Zn3Ag (Imm2, orthorhombic) by r²SCAN → formation energy per atom -0.03 eV atom⁻¹ [experiment: Zn3Ag (P63/mmc): formation enthalpy -21.8 kJ/mol (298 K)]
Ga6Sr5O14 (P2_1/c, monoclinic) by HSE → formation energy per atom -2.41 eV atom⁻¹
Fe2RaCl8 (P-1, triclinic) by r2SCAN+U+rVV10 → formation energy per atom -1.52 eV atom⁻¹
W3Nb2C2N3 (P-6m2, hexagonal) by r²SCAN → formation energy per atom -0.55 eV atom⁻¹
OsV2 (P-3m1, trigonal) by LDA (remark: doubtful: it includes the strain energy of another functional's geometry) → formation energy per atom -0.29 eV atom⁻¹
PdPtF6 (R-3) by r²SCAN → formation energy per atom -1.52 eV atom⁻¹
In12AgLa3 (P4/mmm, tetragonal) by r²SCAN → formation energy per atom -0.43 eV atom⁻¹
RuMoBaP2 (I-4m2, tetragonal) by r²SCAN → formation energy per atom -0.85 eV atom⁻¹
FeAl (Pm-3m), no spin by r²SCAN → formation energy per atom -0.07 eV atom⁻¹ [experiment: FeAl (Pm-3m): formation enthalpy -50 kJ/mol (thermochemical measurement)]
C40 TiSi2 (P6222) by r²SCAN → formation energy per atom -0.51 eV atom⁻¹ [experiment: TiSi2 (Fddd): formation enthalpy -42.9 kcal/mol (298 K)]
CuAs2O4 (P42/mbc) by r2SCAN+U+rVV10 → formation energy per atom -1.20 eV atom⁻¹
SnGe4 (C2/m, monoclinic) by GGA-PBEsol → formation energy per atom 0.03 eV atom⁻¹